Computed values

r2SCAN+rVV10 run on NbK₃S₄ [Pnma, #62] finished: root mean square displacement (RMSD) of K along the crystallographic a axis at 298 K = 0.157 Å, root-mean-square displacement of potassium atoms along b at 298 K = 0.195 Å, rms vibrational amplitude of potassium in the c direction at 298 K = 0.164 Å, root mean square displacement (RMSD) of Nb along the crystallographic a axis at 298 K = 0.113 Å, root-mean-square displacement of niobium atoms along b at 298 K = 0.133 Å, rms vibrational amplitude of niobium in the c direction at 298 K = 0.115 Å
r2SCAN with spin–orbit coupling run on skutterudite cobalt triarsenide, n-type carriers (remark: The undoped crystal's own electrons and holes change the coefficient by 10 μV/K or more up to 10¹⁹ per cm³ at 300 K, up to 10²⁰ at 600 K and up to 10²⁰ at 900 K, and the second set's often at heavier doping and lower temperature too. Those values, of which some even have their sign reversed, hang on the gap, and on giving electrons and holes the same relaxation time. r2SCAN usually makes a gap too narrow. HSE06 gives these bands a gap of 0.58 eV) finished: thermoelectric power at 900 K and a carrier density of 1e+18 cm⁻³ = 74 μV K⁻¹, thermoelectric power at 900 K and a carrier density of 1e+19 cm⁻³ = 45 μV K⁻¹, thermoelectric power at 900 K and a carrier density of 1e+20 cm⁻³ = -230 μV K⁻¹, thermoelectric power at 900 K and a carrier density of 1e+21 cm⁻³ = -208 μV K⁻¹
DFT-r2SCAN run on Li3Ho3ZrS8 [R-3m] finished: V_zz at the Li nucleus = 0.018 ×10²¹ V/m², EFG asymmetry (Li) = 0.05, magnitude of C_Q(Li) = 0.018 MHz, highest Li NQR frequency = 0.009 MHz
DFT-r2SCAN run on Ti₅Ge₄ [Pnma, #62] (remark: metallic, and in good metals electrons carry most of the heat) finished: κ_e at room temperature (Wiedemann–Franz, PBEsol) = 6.9 W/mK, ratio of bulk to shear moduli (K/G) = 1.61, compressional wave velocity = 6.44 km s⁻¹, speed of sound (transverse waves) = 3.75 km s⁻¹, mean sound velocity v_m = 4.16 km s⁻¹, Debye temperature = 492 K, κ_ph,min = 1.2 W/mK
DFT-r2SCAN run on Li2Pd3Ge [P-3m1] finished: V_zz at the Li nucleus = 0.02 ×10²¹ V/m², V_zz at the Ge nucleus = -3.59 ×10²¹ V/m², EFG asymmetry (Ge) = 0.00, magnitude of C_Q(Ge) = 17.0 MHz, highest Ge NQR frequency = 2.83 MHz
r2SCAN with spin–orbit coupling run on In₂SiS₃ [P1̄, #2] (remark: The undoped crystal's own electrons and holes change the coefficient by 10 μV/K or more up to 10¹⁸ per cm³ at 900 K, and the second set's often at heavier doping and lower temperature too. Those values hang on the gap, and on giving electrons and holes the same relaxation time. r2SCAN usually makes a gap too narrow. HSE06 gives these bands a gap of 1.02 eV) finished: intrinsic thermopower at 600 K = -23 μV K⁻¹, intrinsic thermopower at 900 K = -5 μV K⁻¹
DFT-r2SCAN run on Ru2Ge3 [P-4c2], (001) surface, ending in half a plane of RuGe2 over Ru finished: surface energy γ = 2.05 J m⁻²
r2SCAN+rVV10 run on GaSbS [Pbam, #55] finished: magnetic moment = 0.00 Bohr magnetons per atom
DFT-r2SCAN run on Al₃Au₈Sr₃ [C2/m, #12] finished: volume-normalized absorption cross section of a small nanosphere in water (400–700 nm) = 25 μm²/μm³, volume-normalized absorption cross section of a small nanosphere in water (700–1350 nm) = 4.7 μm²/μm³
DFT-HSE06 run on Rh8Pt [I4/mmm], (110) surface, 11.4 Å film (remark: doubtful: it includes the strain energy of another functional's geometry) finished: surface energy γ = 2.76 J m⁻²
DFT-r2SCAN run on Ir₂MgThH₆ [R3̄m, #166] finished: avg. Bader charge (Th) = 2.30 e, avg. Bader charge (Mg) = 1.66 e, avg. Bader charge (Ir) = -0.78 e, avg. Bader charge (H) = -0.40 e
DFT-r2SCAN run on Cu₃PtU₂Si₄ [P4̄m2, #115] finished: volume = 16.2 Å^3/atom
DFT-r2SCAN run on hcp copper, +3% equibiaxial strain in (0001) finished: volume = 11.9 Å^3/atom; vs measured: unstrained Cu (Fm-3m): volume = 11.58 Å³/atom (diffraction)
DFT-r2SCAN run on (010)-oriented Pt₂MoSiGe₂ surface [Pmc2₁, #26], film 9.3 angstroms in thickness finished: surface energy γ = 2.49 J m⁻²
r2SCAN+D3(BJ) run on InGeS₃ [C2/m, #12], pressurized to 1.5 GPa finished: theoretical energy band gap = 0.96 eV
DFT-r2SCAN run on Fe4CoGa [P4/mmm], Sn substituting for Ga, 1 in 4 finished: a-axis length = 2.982 Å, lattice constant c = 8.242 Å, average bond length at the dopant site (14 nearest neighbors) = 2.734 Å, ΔV_atom/V_atom = 2.378 %
r2SCAN+rVV10 run on HS2IO8 [P21/c] finished: number of electrons in occupied 2p states per O atom = 4.7, barycentre of the filled part of the O 2p band referenced to the valence band edge E_v = -3.30 eV
HISS run on In₄Co₂Fe [I4/mmm, #139] finished: density of states within about 0.4 eV of the Fermi energy = 0.260 states/eV per atom, electron spin polarization in an energy window around E_F = -0.34 %, maximum spin magnetic moment on a single atom = 2.984 Bohr magnetons
r2SCAN+rVV10 run on Te₃Se [C2/m, #12] finished: unscreened Drude ħω_p = 9.09 eV, lowest of the three principal unscreened plasma energies = 6.14 eV, lowest plasmon frequency = 5.86 eV, plasmonic FOM (−Re ε/Im ε) at 633 nm = 3.0, absorptance averaged over the solar spectrum in the opaque limit = 10 %, visible light transmittance of a 10 nm film = 21 %
r2SCAN+U run on VNiO₃ [P1̄, #2] finished: elastic stiffness C45 = -0.1 GPa, elastic stiffness C46 = 2.6 GPa, elastic stiffness C56 = -0.7 GPa
r2SCAN+rVV10 run on TlNb2PS10 [Pc] finished: volume = 22.8 Å^3/atom
DFT-r2SCAN run on IrPtBaO₆ [P312, #149] finished: n-type DOS effective mass = 6.0 m0, effective density of states for electrons at room temperature = 3.7e+20 cm⁻³, spacing of the two lowest conduction bands in the spin channel of the CBM = 0.33 eV, hole effective mass m_p* = 6.4 m0, DOS effective mass m*_DOS (holes) = 10 m0, effective density of states for holes at room temperature = 8.5e+20 cm⁻³
DFT-r2SCAN run on ScRuIrSi2 [I-4m2] finished: electronic DOS at the Fermi energy = 0.31 per eV per atom
r2SCAN+rVV10 run on ordered NaI₀.₅Cl₀.₅ [R3̄m, #166] finished: energy above the convex hull = 36 meV atom⁻¹, E_coh per atom = 3.03 eV/atom, density = 3.20 g cm⁻³, formation energy E_f calculated with spin–orbit coupling (SOC) = -1.766 eV/atom
r2SCAN+DMFT at 600 K with a fixed double counting, paramagnetic run on MoCo [P21/m], double counting: fixed, bands: r2scan, kelvin: 600 finished: band gap of the paramagnetic state from DMFT = 0.0 eV, maximum persistent local magnetic moment along one axis in the paramagnetic state (DMFT) = 0.72 Bohr magnetons, largest single-axis instantaneous local moment from dynamical mean-field theory = 1.74 Bohr magnetons
r2SCAN+D3 run on amorphous Ge₂₁Sb₁₈Se₆₁ (remark: a learned potential made the glass) finished: theoretical E_g excluding tail states = 1.602 eV
r2SCAN+rVV10 with HSE06 band edges run on Ru (101̄1)/1L PdSe₂ junction (remark: the sheet didn't stay whole; this method failed a lab check: a barrier's change between two contacts, against spectra) finished: Schottky barrier to the conduction band = 1.35 eV, Schottky barrier to the valence band = 0.895 eV
r2SCAN+rVV10 run on amorphous As41Ge28Se31 (remark: a learned potential made the glass) finished: density = 4.67 g cm⁻³
r2SCAN+rVV10 run on amorphous 37In₂O₃–41.1SnO₂–21.9ZnO (mol%) (remark: a learned potential made the glass) finished: average Born dynamical charge of indium = 3.29 e, average Born dynamical charge of oxygen = -2.12 e, average Born dynamical charge of tin = 4.00 e, average Born dynamical charge of zinc = 2.19 e
r2SCAN+rVV10 run on AlNaK₂P₂ [Ibam, #72] finished: electron effective mass = 0.50 m0
r2SCAN+rVV10 run on film of Ba₂MgWO₆ (110) on BaMgF₄ (010) finished: W_sep = 0.78 J m⁻², shortest interfacial contact distance = 2.53 Å, interface dipole = 0.35 eV
DFT-r2SCAN run on PdZnY₂O₆ [P2₁/c, #14] finished: V_zz at the Y nucleus = -8.29 ×10²¹ V/m², EFG asymmetry (Y) = 0.49, V_zz at the Zn nucleus = -1.60 ×10²¹ V/m², EFG asymmetry (Zn) = 0.87, magnitude of C_Q(Zn) = 4.72 MHz, highest Zn NQR frequency = 1.27 MHz